DFT results

We ran r2SCAN+rVV10 on C19H16N2O2S (P-1, No. 2) and found that its nitrogen 2p occupation number per atom is 3.3, its occupied N 2p band centre relative to the VBM is -5.38 eV, its sulfur 3p occupation number per atom is 3.9 and its occupied S 3p band centre relative to the VBM is -4.03 eV.
When ordered RbIn0.5Al0.5Sn2 (P21, No. 4) (temperature: 900, bands: hse06, carriers: electrons, doping: 19) is calculated with perturbation theory (r2SCAN), the electronic dielectric constant supplied to AMSET is 19.1.
We ran r2SCAN+rVV10 with HSE06 band edges on the Sb_Sn defect in Sn3TeSe8 (R-3m, No. 166) (in the growth that favours it most) and found that its formation energy for EF in the middle of the band gap is 0.22 eV.
When MgSiAsP (Cc) (P1 order with 67% unlike pairs) is calculated with PBEsol, the energy per atom referenced to the I212121 atomic arrangement is -2.741 meV per atom.
We ran HSE06 on W2Ru3Al (P4/mmm) (on the lattice of Ti2Ru3Al) and found that its calculated bandgap energy is 0.00 eV.
We ran r2SCAN with HSE06 band edges on Au on Zn's site in ZnAu2F8 (P21/c) and found that its E_ZPL (electron capture, initial charge +1) is 2.60 eV, its relaxation energy for electron capture in charge state +1 is 0.65 eV, its avg. phonon energy (e⁻ capture at q = +1) is 47 meV, its lower bound on the Huang–Rhys factor S for electron capture in charge state +1 is 14.0, its classical barrier height Eb for radiationless electron capture at defect charge +1 is 1.46 eV and its photoluminescence peak energy for radiative recombination of a conduction-band electron with the defect in charge state +1 is 1.95 eV.
When SnMnCs2S4 (Fddd, No. 70) is calculated with r2SCAN+rVV10, the tin 5p occupation number per atom is 2.1, the sulfur 3p occupation number per atom is 4.9 and the occupied S 3p band centre relative to the VBM is -2.07 eV.
We ran r2SCAN on Mo2WTa3 (P4/mmm, No. 123) and found that its stiffness matrix element C11 is 390 GPa, its stiffness matrix element C12 is 173 GPa, its stiffness matrix element C13 is 175 GPa, its stiffness matrix element C33 is 387 GPa, its stiffness matrix element C44 is 60.2 GPa and its stiffness matrix element C66 is 62.2 GPa.
We ran r2SCAN on eulytine (Bi4Si3O12) and found that its G is 55.7 GPa, its Young's modulus E is 130 GPa, its lateral contraction ratio ν is 0.17, its mass density is 6.74 g/cc, its modulus of hydrostatic compression is 65.4 GPa and its A^U is 0.01. In the lab, it shows a density of 6.6 g/cm³ (eulytite, 298 K, specific gravity).
When CsErTa6Br18 (P-31c) is calculated with r2SCAN+rVV10 shifted to the HSE06 gap, the no(589 nm) is 2.80 and the refractive index n in the crystallographic c direction at λ = 589 nm is 1.92.
When the Al_Hf-Si_Hf associate in ferroelectric orthorhombic HfO2 is calculated with HSE06, the defect magnetic moment μ in the q = 0 state is 1 Bohr magnetons, the defect magnetic moment μ in the q = -1 state is 0 Bohr magnetons and the defect magnetic moment μ in the q = -3 state is 0 Bohr magnetons.
We ran r2SCAN on Cu3O2H2F4 (P21/c, No. 14) (at 300 K) and found that its phonon frequency below which 50% of the heat is carried for a grain size of 100 nm is 63 cm⁻¹ and its phonon frequency below which 90% of the heat is carried for a grain size of 100 nm is 188 cm⁻¹.
We ran r2SCAN+rVV10 on In2ZnS4 (P21/m, No. 11) and found that its atomic volume is 22.9 Å³/atom. In the lab, In2ZnS4 (R3m) shows a volume of 22.90 Å³/atom (diffraction).
We ran r2SCAN+rVV10 on BeZnTe2 (P-4m2, No. 115) (at 600 K) and found that its 100 × F_cubic/F_harmonic at classical thermal displacements is 26, its percentage contribution of four-phonon processes to the scattering of heat-carrying phonons is 21 and its percentage contribution of tunneling to thermal conductivity is 1.
When RhAuS2 (P63/mmc, No. 194) is calculated with PBEsol+DMFT, the long-time d-shell moment in the paramagnet (maximum over sites) is 0.000 Bohr magnetons and the maximum equal-time d-shell moment is 1.160 Bohr magnetons.
When ScFeSr2O5 (Cmc21, No. 36) is calculated with r2SCAN+U, the specific heat cv at 298 K is 0.514 kJ/(kg K).
When KCuZrS3 (Cmcm) is calculated with HSE06 + spin-orbit coupling, the conductivity-to-relaxation-time ratio (undoped, a direction, 900 K) is 0.0033 ×10¹⁸ per Ω m s and the relaxation-time-normalized electrical conductivity of the undoped crystal parallel to the c axis at 900 K is 0.00071 ×10¹⁸ per Ω m s.
We ran r2SCAN on Zn6Nb2Sc (P6/mmm, No. 191) (remark: metallic, and in good metals electrons carry most of the heat) and found that its Pugh's ratio B/G is 1.51, its longitudinal sound velocity is 5.67 km s⁻¹, its speed of sound (transverse waves) is 3.37 km s⁻¹, its Debye sound velocity vD is 3.73 km s⁻¹, its Debye characteristic temperature is 443 K and its minimum phonon thermal conductivity is 1.1 W/mK.
We ran r2SCAN on GaCo3Fe2 (P-3m1, No. 164) and found that its mass density is 8.67 g/cc, its energy above the lowest-energy combination of other phases is 5 meV per atom, its cohesive energy is 4.64 eV per atom and its density of states at the Fermi energy is 0.19 per eV per atom.
When InAsO4 (Pnma, No. 62) (at 300 K) is calculated with r2SCAN, the κL along a in a single 100 nm grain is 3.2 W/mK, the lattice thermal conductivity along the b axis within a single 100 nm grain is 3.6 W/mK and the lattice contribution to the thermal conductivity along c within one grain of size 100 nm is 2.9 W/mK.
We ran r2SCAN with HSE06 band edges on the S_P defect in Mg3Si6P8 (P4332, No. 212) (site 24e at 0.11 0.14 0.38, in the growth that favours it most) and found that its formation energy for EF in the middle of the band gap is 1.03 eV.
When Ru2Ag2Co (R3m) (spins parallel) is calculated with PBEsol, the magnetic moment per atom is 0.31 μB per atom.
When Ti6MnGa2 (P-62m) is calculated with r2SCAN (remark: metallic, and in good metals electrons carry most of the heat), the Pugh's ratio B/G is 1.71, the longitudinal sound velocity is 5.65 km s⁻¹, the speed of sound (transverse waves) is 3.24 km s⁻¹, the Debye sound velocity vD is 3.59 km s⁻¹, the Debye characteristic temperature is 423 K and the minimum phonon thermal conductivity is 1.1 W/mK.
We ran HSE06 + spin-orbit coupling on free holes in α-SrGeO3 and found that its Seebeck coefficient at 300 K and a carrier concentration of 1e+18 cm⁻³ is 707 μV K⁻¹, its Seebeck coefficient at 300 K and a carrier concentration of 1e+19 cm⁻³ is 509 μV K⁻¹, its Seebeck coefficient at 300 K and a carrier concentration of 1e+20 cm⁻³ is 312 μV K⁻¹ and its Seebeck coefficient at 300 K and a carrier concentration of 1e+21 cm⁻³ is 125 μV K⁻¹.